Simulation summary

NbMo2S3Se3 (P3m1), +0.5% uniaxial strain along [1-100] | GFN1-xTB (tight binding) (remark: doubtful: it relaxed to a cell whose proportions differ from the given one's by over 8%) | average volume per atom: 18.0 A^3/atom
beta-Bi2Ti4O11 | DFT-r2SCAN | average volume per atom: 12.2 A^3/atom; vs experiment: volume = 12.24 Å³/atom (diffraction)
Hf2Zr2S7Se (P3m1) | r²SCAN+D3(BJ) | average volume per atom: 22.8 A^3/atom
SrAuSnF7 (Ima2) | DFT-r2SCAN | average volume per atom: 15.1 A^3/atom